Simulation summary

| compound | space group | case | theory | result | observed |
|---|---|---|---|---|---|
| monoclinic NiCoZr2 | P2_1/m, monoclinic | - | r²SCAN + spin-orbit coupling | MAE per unit volume 0.080 MJ/m³; E_MAE 0.033 meV per magnetic atom | - |
| trigonal SnK2As2S6 | P-3, trigonal | T/K = 300 | r²SCAN+rVV10 | κph 1.6 W/m·K; kL (no isotope scattering) 1.6 W/m·K; polycrystalline lattice thermal conductivity (100 nm grain size) 1.3 W/m·K; phonon thermal diffusivity Dph 1.1 mm²/s; isochoric heat capacity per unit volume 1.51 MJ/(m³ K); heat-capacity-weighted relative anharmonic linewidth (% of phonon frequency) 3.2 | - |
| orthorhombic C14H9I | Pnma, orthorhombic | external pressure of 3 GPa | r²SCAN+D3(BJ) | volume 9.6 Å³ per atom | C14H9I (Pnma) at ambient pressure: volume 11.48 Å³/atom (293 K, diffraction) |
| TlNO3-II | P31 | - | r²SCAN shifted to the HSE06 gap | direct-transition absorption onset at α = 1 × 10⁴ cm⁻¹ 4.73 eV; calculated energy difference ΔE (absorption onset minus band gap) 0.05 eV; direct-transition absorption onset at α = 10 × 10⁴ cm⁻¹ 4.83 eV; direct contribution to the absorption coefficient at 589 nm 0.00 per μm; ideal PCE at 0.5 μm absorber thickness (direct transitions only) 0.0 % | - |